DFT results

Our DFT code (r2SCAN) run on CdTe, doped with 10^18.3 cm⁻³ Li, grown at 1000 °C with anion share 0.3 (remark: in holes, at the solubility limit) finished: base-10 logarithm of the doping limit per cm³ = 19.10
rSCAN run on trigonal WSi3C4 (space group No. 156) finished: average DOS within approximately ±0.2 eV of the Fermi level = 0.216 states/eV per atom
PBEsol run on Ba2NF (space group R-3m) (remark: without LO-TO splitting) finished: top zone-centre optical mode = 389 cm-1
GFN1-xTB (tight binding) run on Cu4IBr3 (space group P-43m) finished: K_0 = 51 GPa
VASP (PBEsol with hybrid band edges) run on 4H polytype of SiC containing 10^20.4 Al dopant atoms/cm³ after growth at 2200 °C in a 10^−0.5 bar hydrogen ambient with anion share 1 (remark: hydrogen from H2 or its compound with the anion, whichever gives it the lower chemical potential) finished: log10 of the hole concentration in cm⁻³ = 18.08, thermal ionisation energy of the acceptor = 0.354 eV, chemical-potential supersaturation = 0.0354 eV
PBE+U run on ilmenite-type CoMnO3 finished: mass per unit volume = 5.31 g/cm3
SevenNet-0 (machine-learned potential) run on trigonal Zr2VCN2 (space group No. 164) finished: lowest q = 0 optical phonon frequency ν_opt (minus sign if imaginary) = 60.85 cm-1
r2SCAN+rVV10 run on tetragonal MgCdBe2Te4 (space group No. 121) finished: calculated E_gap = 2.44 eV
r2SCAN+rVV10 run on Tl2SnF6 (space group P-3m1) finished: mass per unit volume = 7.27 g/cm3, decomposition energy ΔE_d (compound minus competing phases) = -67 meV atom⁻¹, cohesive energy of the solid = 3.99 eV atom⁻¹
r2SCAN run on tetragonal Nb2MoO3 (space group No. 123) finished: calculated E_gap = 0.00 eV
PBEsol run on tetragonal Ba2AlTaO6 (space group No. 123), at the lattice parameters of Sr2AlTaO6 (remark: doubtful) finished: hole effective mass (harmonic mean over directions) = 1.335 m_0
r2SCAN+U+rVV10 run on HgFe12O13Cl12 (space group P-1) finished: layer exfoliation energy = 12.4 meV Å⁻²
r2SCAN run on D022-TiGa3 (space group No. 139) finished: ΔE_f = -0.40 eV atom⁻¹
r2SCAN run on orthorhombic TiCu2 (space group No. 63) finished: maximum local magnetic moment = 0.57 μ_B, μ_0M = 0.00 T, magnitude of the spin polarisation P at the Fermi energy = 0.0 %, FM stabilisation energy against the most favourable competing order = -11 meV per magnetic atom
PBEsol run on CsCl-type AuLu finished: volume per atom = 21.0 Å³/atom; vs lab value: volume = 21.35 Å³/atom (diffraction)
r2SCAN, of the electrons alone, at long wavelengths run on AgCuS (space group Cmcm) finished: refractive index n = 3.161, birefringence = 0.422
HSE06 run on rhombohedral ScSiTe3 (space group No. 148) finished: calculated direct gap E_g^dir = 1.76 eV
a calculation of effective masses (r2SCAN on HSE06's structure, without spin-orbit coupling) run on trigonal SnAs2O6 (space group No. 162) finished: averaged hole mass from the r2SCAN meta-GGA = 0.59 m_0, m*_DOS,e = 0.34 m_0, smallest principal value of the conduction-band effective mass tensor = 0.31 m_0, effective electron mass m_n* in the direction of largest mass = 0.38 m_0, splitting between the lowest and next conduction bands at the conduction band minimum = 2.25 eV, hole density-of-states effective mass = 0.99 m_0
r2SCAN run on monoclinic Eu5Nb4TcO20 (space group No. 15) finished: calculated E_gap = 0.00 eV
r2SCAN+rVV10 run on BrCl (space group P2) finished: mass per unit volume = 2.95 g/cm3, decomposition energy ΔE_d (compound minus competing phases) = 140 meV atom⁻¹, cohesive energy of the solid = 1.39 eV atom⁻¹
r2SCAN run on rhombohedral Sr4IrPt3P4 (space group No. 146) finished: room-temperature resistivity = 259.4 micro-ohm cm
PBE run on Ru3Pd (space group Pm-3m) finished: longitudinal sound velocity v_l (polycrystalline) = 6.328 km s⁻¹, transverse wave speed c_T in a polycrystalline solid = 3.626 km s⁻¹, Debye temperature from elastic constants = 496.7 K
PBE0@PBE run on tetragonal NaLiCl2 (space group No. 123) finished: calculated E_gap = 7.68 eV
PBEsol run on D022 NbAl3 (space group I4/mmm) finished: volume per atom = 15.7 Å³/atom
PBEsol run on cubic TaPt2Ga (space group No. 225) finished: mass per unit volume = 16.85 g/cm3, mean nearest-neighbour distance = 2.737 Å, lattice constant a = 6.321 Å, average Pt-site bond length (8 nearest neighbors) = 2.737 Å
r2SCAN run on tetragonal TiAl2Si (space group No. 139) finished: mass per unit volume = 3.64 g/cm3, decomposition energy ΔE_d (compound minus competing phases) = 28 meV atom⁻¹, cohesive energy of the solid = 4.54 eV atom⁻¹, DOS(E_F) = 0.45 per eV per atom
r2SCAN+rVV10 run on Rh3Te4 (space group C2/m) finished: net magnetization = 0.00 μB per atom
r2SCAN+rVV10 run on Rb2CaSnPo4 (space group I-42m) finished: mass per unit volume = 6.11 g/cm3, cohesive energy of the solid = 3.04 eV atom⁻¹
HSE06 run on orthorhombic Zn2GaAsTe2 (space group No. 31) finished: calculated direct gap E_g^dir = 1.58 eV
HSE06 run on ScGaN2 (space group P3m1) finished: calculated E_gap = 3.48 eV
PET-OMAD-S (machine-learned potential) run on cubic Y4Sb3P (space group No. 221) finished: transverse wave speed c_T in a polycrystalline solid = 2.592 km s⁻¹, Debye temperature from elastic constants = 285.6 K
r2SCAN run on monoclinic CrCl2 (space group No. 9) finished: calculated direct gap E_g^dir = 1.04 eV